Calculated properties

r2SCAN run on tetragonal Cu2ZnIn in P4/mmm, #123 finished: electrons per atom (filled shells, In 5p) = 2.7, band centre from the Fermi level (filled shells, In 5p) = -4.19 eV
r2SCAN run on YScMg in I4mm finished: width of hyperbolic range = 0.00 eV, mean interband ε2 from 800 to 2500 nm = 32
MACE-MPA-0 (machine-learned potential) run on hexagonal ScPd2Ga in P63/mmc, #194 (remark: without LO-TO splitting) finished: top optical phonon = 206 cm⁻¹
r2SCAN run on triclinic K4(H3AsO4)(HSO4)2(SO4) in P-1, #2 finished: field gradient Vzz (As) = -9.37 ×10²¹ V/m², field gradient's asymmetry (As) = 0.52, quadrupole coupling size (As) = 70.4 MHz, highest NQR line (As) = 36.8 MHz
HSE06 run on trigonal AlSiSe3 in P-31m, #162, As_{Se} defect finished: transition level above valence band (+1/0) = 0.78 eV, transition level below conduction band (+1/0) = 1.74 eV, transition level above valence band (0/-1) = 0.95 eV, transition level below conduction band (0/-1) = 1.56 eV
r2SCAN run on tetragonal YPt3Sn in I4mm, #107 (remark: metallic, and in good metals electrons carry most of the heat) finished: bulk over shear modulus = 2.71, longitudinal sound speed = 3.70 km/s, transverse sound speed = 1.84 km/s, mean sound speed = 2.07 km/s, Debye temperature = 226 K, minimum lattice thermal conductivity = 0.55 W/(m K)
r2SCAN with spin–orbit coupling run on tetragonal LaAgOTe in P4/nmm, #129, holes finished: Seebeck coefficient at 300 K (doping 1e+18 per cm³) = 411 μV/K, Seebeck coefficient at 300 K (doping 1e+19 per cm³) = 222 μV/K, Seebeck coefficient at 300 K (doping 1e+20 per cm³) = 90 μV/K, Seebeck coefficient at 300 K (doping 1e+21 per cm³) = 34 μV/K
r2SCAN+D3(BJ) run on monoclinic TiZrSnS6 in Cm, #8 finished: shortest distance from Sn to its first shell of neighbours = 2.526 Å, longest distance from Sn to its first shell of neighbours = 2.648 Å
r2SCAN run on K2TiF6 in P-3m1 finished: volume = 14.4 Å³ per atom [expt.: volume = 14.63 Å³/atom (diffraction)]
r2SCAN run on monoclinic Al5InN6 in P2/m, #10 finished: density = 5.127 g/cm³, mean distance to the nearest neighbour = 2.032 Å, lattice constant a = 5.105 Å, lattice constant b = 2.934 Å, lattice constant c = 7.218 Å, β of the conventional cell = 90.03 °
r2SCAN+rVV10 run on orthorhombic PbY2Te4 in Pnma, #62 finished: density = 6.20 g/cm³, cohesive energy = 4.40 eV/atom
r2SCAN run on tetragonal Ni2PtCu in I4/mmm, #139 finished: theoretical band gap with spin-orbit coupling = 0.00 eV
r2SCAN run on monoclinic CaLaMgTaO6 in Pc, #7 (remark: signs depend on the cell's orientation) finished: second-harmonic coefficient (d32) = 2.32 pm/V, second-harmonic coefficient (d31) = -1.83 pm/V, second-harmonic coefficient (d33) = 0.79 pm/V, second-harmonic coefficient (d12) = -0.69 pm/V, second-harmonic coefficient (d11) = 0.68 pm/V, second-harmonic coefficient (d13) = -0.58 pm/V
rev-vdW-DF2 run on rhombohedral WS2, +1.5% shear, axes [1-100] and [11-20] finished: hole mass (harmonic mean over directions) = 0.678 m_e, energy relative to the unstrained cell = 1.184 meV/atom, shear stress = 1.411 GPa [expt.: WS2 (single layer, P63/mmc): hole mass = 0.39 m_e (monolayer, film, 300 K, parabolic fit of ARPES bands)]
HSE06 run on triclinic (NH4)2SnP4O13 in P-1, #2 finished: theoretical band gap = 6.30 eV
r2SCAN+rVV10 run on monoclinic Ba2SiTe4 in P21/m, #11 finished: mean electron mass = 0.74 electron masses
PBEsol run on orthorhombic GaAl2BSb4 in Pmm2, #25 finished: energy of formation = 0.10 eV per atom
r2SCAN+rVV10 shifted to the HSE06 gap run on triclinic C8H7EuO9S in P-1, #2 finished: theoretical onset above band gap = 0.00 eV, onset of direct absorption at 10 per μm = 2.75 eV, direct absorption at 589 nm = 0.00 per μm, efficiency of an ideal solar cell 0.5 μm thick by direct absorption = 8.8 %
r2SCAN run on monoclinic InGaZnO4 in P2/m, #10, nearest-neighbor V_{In}–H_{i} pair, ordered mixed crystal (remark: the host may rearrange around v_In–H_i(0)) finished: metastable transition level above valence band (0/-1) = -0.05 eV
PBEsol run on LaCuGa3 in I4mm, +2% uniaxial strain along [110], other dimensions held finished: density of states within about 0.2 eV of the Fermi level = 0.326 states/eV per atom, energy relative to the unstrained cell = 2.731 meV/atom
r2SCAN run on rhombohedral LiAmSe2 in R-3m, #166 finished: states at the Fermi level = 0.64 per eV per atom
r2SCAN+U run on monoclinic RbFe(SO4)2 in C2/m, #12 finished: net moment = 0.00 μB per atom
r2SCAN+U run on orthorhombic AlMo(BO3)2 in Pnn2, #34 finished: bulk modulus = 170 GPa
r2SCAN run on trigonal BaYPd2Ga2 in P-3m1, #164 finished: energy of formation = -0.79 eV per atom
r2SCAN with HSE06 band edges run on monoclinic RhSbP in P21/c, #14, As_{P} defect, at the chemical potential limit most favorable to the defect finished: formation energy with Fermi level at valence band top (charge 0) = 0.11 eV
PBEsol run on tetragonal CuAl4 in I4/mmm, #139 finished: energy of formation = -0.07 eV per atom
r2SCAN run on trigonal Rb3TlOs2O8 in P-3m1, #164 finished: nearest neighbours (Os–O) = 1.76 Å, nearest neighbours (Tl–O) = 2.68 Å, nearest neighbours (Rb–O) = 2.70 Å
r2SCAN run on tetragonal LaPd6Te2 in I4mm, #107 finished: bulk modulus = 92 GPa
r2SCAN run on cubic Nb3Mo in Fm-3m, #225 finished: states at the Fermi level = 1.08 per eV per atom
vdW-DF3-opt2 run on monoclinic HfSnS2Se2 in C2/m, #12 finished: density of states within about 0.2 eV of the Fermi level = 0.199 states/eV per atom
r2SCAN with spin–orbit coupling run on tetragonal Zn2TeSe in P-4m2, #115, electrons as charge carriers finished: Seebeck coefficient at 300 K (doping 1e+18 per cm³) = -236 μV/K, Seebeck coefficient at 300 K (doping 1e+19 per cm³) = -84 μV/K, Seebeck coefficient at 300 K (doping 1e+20 per cm³) = -26 μV/K
HSE06 run on MgZrCuZn in F-43m finished: energy of formation = -0.20 eV per atom